Simulation summary

Q: What does r2SCAN+U give for Be6Fe2O9 in Cm?
A: The volume is 8.1 Å³/atom.

Q: What does GW (G0W0 from LDA) give for indium phosphide (InP) (uniaxial [001] strain of -2.25%)?
A: The computed band gap is 1.19 eV.
In the lab, unstrained InP (F-43m) shows a band gap of 1.35 eV (300 K).

Q: What does r2SCAN+rVV10 give for monoclinic cesium zinc telluride (Cs2Zn2Te5) in No. 12?
A: The density is 5.34 g/cm³, the energy above competing phases is -2 meV/atom and the cohesive energy is 2.70 eV/atom.

Task: estimate the HSE06+D3 result for orthorhombic sodium lithium gold oxide (NaLi2AuO2) in No. 72.
Answer: computed least direct gap 2.64 eV and density 6.72 g/cm³

Q: What does HSE06 with spin-orbit coupling give for rhombohedral PdGeS in No. 146?
A: The computed band gap is 0.78 eV.

Task: estimate the r²SCAN result for cubic Y-Pd-Pt compound Y2PdPt in No. 225.
Answer: width of the hyperbolic range of photon energy 0.00 eV, chroma C* 9, lightness L* 73, redness a* 1, yellowness b* 8 and least plasma energy over polarisations 6.05 eV

Task: estimate the r2SCAN+rVV10 result for orthorhombic Cs2Hg2ZnPo4 in No. 21.
Answer: energy of formation -0.52 eV/atom

Task: estimate the at 1550 nm, r2SCAN carried to HSE06's gap by Miller's rule result for rhombohedral Ba2TiO3(TeO3) in No. 160 (wavelength: 1550).
Answer: largest phase-matched effective d at 1550 nm 4.42 pm/V, phase-matched d²/n³ at 1550 nm 1.93 pm²/V², powder's d at 1550 nm 9.35 pm/V and d for like polarisations at 1550 nm in the best direction 14.77 pm/V

Task: estimate the GGA-PBEsol result for BaAlGa in P-6m2.
Answer: elastic constant C13 17.43 GPa, elastic constant C33 64.12 GPa, elastic constant C44 25.01 GPa, Drude plasma energy (mean over directions) 2.656 eV, Drude plasma energy (in the basal plane) 2.995 eV and Drude plasma energy (along c) 1.792 eV

Task: estimate the r2SCAN+rVV10 result for tetragonal lithium manganese arsenide (LiMnAs) in No. 129.
Answer: largest atomic moment 3.76 μB, magnetisation 0.00 T and lead of parallel spins over the best other order -494 meV per magnetic atom
Experimentally, it has an ordered moment of 3.72 μB (for Mn, at 1.6 K, by neutron diffraction, on a powder).

Task: estimate the r²SCAN result for Lu2MnPt2 in P4/mbm.
Answer: energy of formation -1.04 eV/atom

Q: What does r2SCAN+rVV10 give for Rb2ReI2Cl4 in I4/m?
A: The largest atomic moment is 1.82 μB, the magnetisation is 0.00 T and the lead of parallel spins over the best other order is -17 meV per magnetic atom.

Task: estimate the isotropic Eliashberg theory in r2SCAN result for NaIr2Si2 in I4/mmm.
Answer: superconducting temperature by isotropic Eliashberg theory in r2SCAN 0.6 K

Q: What does r2SCAN+U+rVV10 give for CsWMoCl7 in P21?
A: The volume is 26.2 Å³/atom.

Task: estimate the PET-OMat-S (machine-learned potential) result for L12 Fe3Pd in No. 221.
Answer: lowest optical phonon at the zone centre (negative if imaginary) 132.0 cm⁻¹

Task: estimate the HSE06@PBE result for a 2D form of monoclinic ordered GeS0.5Se0.25Te0.25 in No. 8 (layer count 1).
Answer: surface electron affinity 3.32 eV

Task: estimate the r²SCAN result for trigonal titanium vanadium aluminum carbide (Ti3VAl2C2) in No. 156.
Answer: shear modulus 122 GPa and Young's modulus 290 GPa

Task: estimate the r2SCAN+rVV10 result for cubic Li3Bi in Fm-3m.
Answer: volume 18.6 Å³/atom

Task: estimate the GGA-PBEsol result for vacancy-ordered double perovskite Rb2TiCl6 in Fm-3m.
Answer: computed band gap 2.11 eV

Task: estimate the r²SCAN result for InSn7 in P-43m.
Answer: density 5.56 g/cm³, energy above competing phases 33 meV/atom, cohesive energy 3.12 eV/atom and states at Fermi level 0.35 per eV per atom

Task: estimate the r²SCAN result for rhombohedral vanadium titanium carbide (VTiC) in No. 160.
Answer: density of states within about 0.2 eV of the Fermi level 0.828 states/eV per atom, mean Fermi velocity 2.855 10⁵ m/s, Drude plasma energy (mean over directions) 4.282 eV, Drude plasma energy (in the basal plane) 4.087 eV, Drude plasma energy (along c) 4.648 eV and resistivity times mean free path, ρλ (mean over directions) 9.144 10⁻¹⁶ Ω m²

Task: estimate the GGA-PBE result for trigonal SnGeSi4 in No. 156.
Answer: volume 23.3 Å³/atom

Task: estimate the r²SCAN result for tetragonal Rb-Pt-Tl compound RbPtTl in No. 129.
Answer: volume 36.0 Å³/atom

Q: What does r2SCAN+rVV10 give for Cs2Po in P4/nmm?
A: The net moment is 0.00 μB/atom.

Q: What does r2SCAN+rVV10 give for monoclinic NiC4N3 in No. 12 (non-spin-polarized)?
A: The volume is 12.6 Å³/atom.

Q: What does r²SCAN give for UTa4N5 in R-3m (remark: the magnetic order is undecided)?
A: The net moment is 0.20 μB/atom.

Q: What does r2SCAN+U give for Rb3Mo2F9 in R3m?
A: The energy of formation is -2.90 eV/atom.

Task: estimate the r²SCAN result for tetragonal ThAgPO in No. 129.
Answer: volume 17.4 Å³/atom

Task: estimate the GGA-PBE result for tetragonal ordered Na0.5Li0.5Cl in No. 123.
Answer: energy of mixing from LiCl and NaCl in the Fm-3m structure 38.01 meV/atom

Task: estimate the r²SCAN result for rhombohedral scandium tungsten carbide (ScWC2) in No. 166.
Answer: net moment 0.00 μB/atom

Task: estimate the r²SCAN result for Ca2PtIn in Fm-3m.
Answer: density 6.77 g/cm³, energy above competing phases 166 meV/atom, cohesive energy 3.71 eV/atom and states at Fermi level 0.52 per eV per atom

Task: estimate the r2SCAN+rVV10 result for Li2BaCdAs2 in P21/c.
Answer: energy of formation -0.93 eV/atom